Calculated properties

[self-consistent phonons (a learned potential corrected by PBEsol, on DFT's structure as the potential relaxed it when warm)] Pb2Sn in P-3m1, temperature: 300: phonon entropy Sph (300 K, SCPH, PBEsol-corrected machine-learning force field) = 179.4 J/(mol K), onset temperature of dynamic stability by SCPH using a PBEsol-corrected machine-learning potential = 0.0 K
[DFT-PBEsol] In2AlN3 in P-3m1: entropy (298.15 K) = 120.66 J/(mol K)
[a learned potential, quasi-harmonic to first order, at constant pressure, on a structure that the potential relaxed and DFT didn't] Cu4PS in P4/mmm: MLIP-predicted specific heat at constant pressure at 300 K = 145.2 J/(mol K)
[PBEsol, quasi-harmonic to first order, at constant pressure, with the electrons' part, if any] trigonal P8 Pd1 W1 in #163: Cp at 300 K (PBEsol) = 214 J/(mol K)
[PET-OMAD-S (machine-learned potential)] tetragonal ordered Ga0.5Al0.5N in #123: frequency of the lowest Γ-point optical mode (negative values denote imaginary frequencies) = 231.5 cm⁻¹, mean linear expansion coefficient α at 300 K = 9.736 10⁻⁶/K, basal-plane linear expansion coefficient α⊥ at 300 K = 9.014 10⁻⁶/K, linear expansion coefficient α∥c at 300 K = 11.18 10⁻⁶/K, Grüneisen γ(300 K) = 1.951, constant-pressure heat capacity at 300 K = 37.38 J/(mol K)
[PBEsol, quasi-harmonic to first order, at constant pressure, with the electrons' part, if any] Zr5AgSn3 in P63/mcm: Cp at 300 K (PBEsol) = 223.2 J/(mol K)
[DFT-PBEsol] rock-salt rubidium chloride (RbCl) in #225, at 2 gigapascals: constant-pressure heat capacity at 300 K = 49.96 J/(mol K), entropy (298.15 K) = 88.48 J/(mol K); vs observed: RbCl (Fm-3m) at ambient pressure: heat capacity = 52.3 J/(mol K) (300 K), standard entropy = 95.9 J/(mol K) (298.15 K, evaluated compilation)
[PBEsol, quasi-harmonic to first order, at constant pressure] cubic Be1 Co2 Si1 in #225: Cp at 300 K (PBEsol) = 83.6 J/(mol K)
[a learned potential, harmonic, on a structure that the potential relaxed and DFT didn't] hexagonal caesium hexachlorotantalate (CsTaCl6) in #186: MLIP ratio of the top to the bottom of the first phonon gap (1 if gapless) = 1.56, zero-point energy from a machine-learned potential = 29.4 meV per atom, vibrational contribution to the entropy at T = 298 K (ML potential) = 323.2 J/(mol K)
[PET-OMat, anharmonic (SCPH), at 300 K, on a structure that the potential relaxed and DFT didn't] rhombohedral Ir1 K1 Te2 in #166, temperature: 300: mean atomic volume at 300 K by SCPH with a machine-learned force field (MLFF) = 29.24 Å3/atom, S_vib (300 K, SCPH, MLIP) = 163.2 J/(mol K)
[a learned potential, harmonic, at constant volume, on a structure that the potential relaxed and DFT didn't] cubic Ni7 O8 in #225: harmonic heat capacity at 298 K by a learned potential = 292 J/(mol K)
[r2SCAN+rVV10, quasi-harmonic to first order, at constant pressure] orthorhombic palladium diselenide (PdSe2): r2SCAN-calculated heat capacity Cp at 300 K = 71.1 J/(mol K)
[PBEsol, harmonic] rhombohedral Bi1 K1 O6 Sr3 in #167, element: Sr: edge ratio ν_high/ν_low of the lowest-frequency vibrational band gap calculated with PBEsol (1 if no gap opens) = 1.03, PBEsol zero-point energy = 46.4 meV per atom, S_vib (298 K, PBEsol) = 294 J/(mol K), average Sr vibrational frequency (PBEsol) = 126 cm⁻¹, Sr-sublattice mean force constant with the PBEsol functional = 96 N/m, 1D u_rms (Sr, 0 K, PBEsol) = 0.0422 angstrom
[PBEsol, quasi-harmonic to first order, at constant pressure, with the electrons' part, if any] LaTh in Fd-3m: Cp at 300 K (PBEsol) = 52.4 J/(mol K)
[PET-OMat, quasi-harmonic to first order, at constant pressure (on a structure that the potential relaxed and DFT didn't)] NdZn in Pm-3m: MLIP-predicted specific heat at constant pressure at 300 K = 50.0 J/(mol K)
[PBEsol, harmonic] Ho3ScAs4 in Pm-3m, element: Sc: edge ratio ν_high/ν_low of the lowest-frequency vibrational band gap calculated with PBEsol (1 if no gap opens) = 1, PBEsol zero-point energy = 27.2 meV per atom, S_vib (298 K, PBEsol) = 287.2 J/(mol K), average Sc vibrational frequency (PBEsol) = 171 cm⁻¹, Sc-sublattice mean force constant with the PBEsol functional = 81 N/m, 1D u_rms (Sc, 0 K, PBEsol) = 0.0487 angstrom
[PET-OMAD-S (machine-learned potential)] tetragonal yttrium(III) phosphate (YPO4): entropy (298.15 K) = 94.68 J/(mol K); vs observed: standard entropy = 93.84 J/(mol K) (298.15 K, experimental value quoted from Gavrichev et al. 2010)
[PET-OMAD-S (machine-learned potential)] A15 Ta3Sb: mean linear expansion coefficient α at 300 K = 7.798 10⁻⁶/K, Grüneisen γ(300 K) = 1.983, constant-pressure heat capacity at 300 K = 97.28 J/(mol K), entropy (298.15 K) = 148.60 J/(mol K)
[a learned potential, harmonic, on a structure that the potential relaxed and DFT didn't] Nd(OH)3·H2O in P21/m: MLIP ratio of the top to the bottom of the first phonon gap (1 if gapless) = 1.08, zero-point energy from a machine-learned potential = 188.5 meV per atom, vibrational contribution to the entropy at T = 298 K (ML potential) = 136 J/(mol K)
[DFT-PBEsol] cubic Sb1 Sn1 Ta6 in #200: mean linear expansion coefficient α at 300 K = 7.004 10⁻⁶/K, Grüneisen γ(300 K) = 1.861, constant-pressure heat capacity at 300 K = 198.40 J/(mol K), entropy (298.15 K) = 303.76 J/(mol K)
[DFT-PBE] B1 calcium monosulfide (CaS): mean linear expansion coefficient α at 300 K = 14.53 10⁻⁶/K, Grüneisen γ(300 K) = 1.510, constant-pressure heat capacity at 300 K = 47.20 J/(mol K), entropy (298.15 K) = 57.70 J/(mol K); vs observed: linear thermal expansion coefficient = 14.7 10⁻⁶/K (273 to 1123 K), heat capacity = 47.4 J/(mol K) (300 K), standard entropy = 13.5 cal/(mol K) (crystalline solid, 298.15 K, low-temperature calorimetry)
[PET-OMAD-S (machine-learned potential)] rhombohedral sodium yttrium sulfide (NaYS2) in #166: frequency of the lowest Γ-point optical mode (negative values denote imaginary frequencies) = 125.5 cm⁻¹, mean linear expansion coefficient α at 300 K = 23.99 10⁻⁶/K, basal-plane linear expansion coefficient α⊥ at 300 K = 10.03 10⁻⁶/K, linear expansion coefficient α∥c at 300 K = 51.92 10⁻⁶/K, Grüneisen γ(300 K) = 1.967, constant-pressure heat capacity at 300 K = 96.96 J/(mol K)
[PET-OMAD-S (machine-learned potential)] B1 sodium bromide (NaBr): mean linear expansion coefficient α at 300 K = 40.85 10⁻⁶/K, Grüneisen γ(300 K) = 1.665, constant-pressure heat capacity at 300 K = 51.58 J/(mol K), entropy (298.15 K) = 86.88 J/(mol K); vs observed: linear thermal expansion coefficient = 42.52 10⁻⁶/K (cubic, X-ray lattice constants), Grüneisen parameter = 1.56 (298.15 K, thermodynamic), heat capacity = 52 J/(mol K) (298 K), standard entropy = 20 cal/(mol K) (298 K)
[PBEsol, harmonic] tetragonal B2 K1 Rh2 in #139, element: K: edge ratio ν_high/ν_low of the lowest-frequency vibrational band gap calculated with PBEsol (1 if no gap opens) = 1.49, PBEsol zero-point energy = 56.2 meV per atom, S_vib (298 K, PBEsol) = 127.5 J/(mol K), average K vibrational frequency (PBEsol) = 106 cm⁻¹, K-sublattice mean force constant with the PBEsol functional = 27 N/m